Values from experiment

Measurements on Li2CO3 (C2/c) yield a formation enthalpy of -1200 kJ/mol. Measurements on PuAl2 (Fd-3m) yield a formation enthalpy of -142.3 kJ/mol. Measurements on InS (Pnnm, 298 K) yield a formation enthalpy of -140 kJ/mol. Measurements on RbIO2F2 (Pca21, 298 K) yield a formation enthalpy of -875.3 kJ/mol. By experiment, one obtains for NbB2 (P6/mmm) a formation enthalpy of -251 kJ/mol.